DFT results

* Ag₂CsKO₄ (#5), (001) plane strained biaxially by -1%: DFT-PBEsol static dielectric constant 6.9
* MnS₄Sc₂ (#227): r2SCAN and PBEsol+U static dielectric constant 15.3
* BeO₂Zn (#33): r2SCANh static dielectric constant 8.1
* BaSrMo2O8 (I-4m2): DFT-PBEsol static dielectric constant 7.7; vs measured: BaSrMo2O8 (alloy, I41/a): static permittivity = 10.58 (95% dense, 295 K, dielectric measurement at 5 MHz)
* α-Hf₂O₉P₂ (#12): DFT-r2SCAN static dielectric constant 8.9
* CoMnO₆Sc₂ (#14): r2SCAN+U and HSE06 static dielectric constant 21.3
* AlK₃P₂ (#72), (001) plane strained biaxially by +0.8%: DFT-PBEsol (remark: doubtful) static dielectric constant 11.4
* Nd₂O₂S (#164): DFT-r2SCAN static dielectric constant 13.5
* Sc2Se2Te (Immm): DFT-PBEsol (remark: doubtful) static dielectric constant 25.1
* Zr2RuPtSb2 (I-42d): DFT-r2SCAN static dielectric constant 23.5
* AsCaMg₂P (#8): DFT-PBEsol static dielectric constant 15.3
* CsGaS2-mC16 (C2/c): DFT-r2SCAN static dielectric constant 7.8
* KLaO₁₂P₄ (#4): DFT-r2SCAN static dielectric constant 6.8
* BeCdO₂ (#26): DFT-PBEsol (remark: doubtful) static dielectric constant 11.3
* PtS₂ (#166): r2SCAN and r2SCAN+rVV10 static dielectric constant 10.2
* Ca₄Se₅Sn (#12): r2SCAN and r2SCAN+rVV10 static dielectric constant 19.9
* AgMgNiF6 (C2/c): r2SCAN+U and PBEsol+U static dielectric constant 6.5
* ZrMo2O8 (C2/c), -0.8% uniaxial strain along [010]: DFT-r2SCAN static dielectric constant 13.7
* Mg₇O₂₄Si₈ (#12): DFT-r2SCAN static dielectric constant 6.0
* CaAl2C2 (P-3m1): DFT-PBEsol static dielectric constant 19.6
* sulvanite-type Cu₃Se₄Ta: DFT-r2SCAN static dielectric constant 6.8
* BeGe₂N₄Zn (#82), P = 1.5 GPa: DFT-r2SCAN static dielectric constant 9.6
* gamma-AlBaF₅ (#4): DFT-r2SCAN static dielectric constant 10.6
* Ca₄PoTe₃ (#221): DFT-r2SCAN static dielectric constant 11.9
* BeCl₄Li₂ (#121), in the unit cell of BeLi₂Br₄: DFT-r2SCAN static dielectric constant 5.6
* NASICON-type CsO₁₂P₃Zr₂: DFT-r2SCAN static dielectric constant 9.4
* PdH2S4O14 (P21/c): r2SCAN+rVV10 and HSE06 static dielectric constant 5.0
* YWB4 (Pbam): DFT-r2SCAN static dielectric constant 35.0
* orthorhombic LuFeO3 (Pnma): r2SCAN+U and HSE06 static dielectric constant 24.3
* AsBaInO (#26): r2SCAN and r2SCAN+rVV10 static dielectric constant 11.1
* Cs2Na2HgP2 (R-3m): DFT-PBEsol (remark: doubtful) static dielectric constant 9.5
* FeBr2 (P-3m1): r2SCAN+U+rVV10, with HSE06's ε∞ static dielectric constant 6.9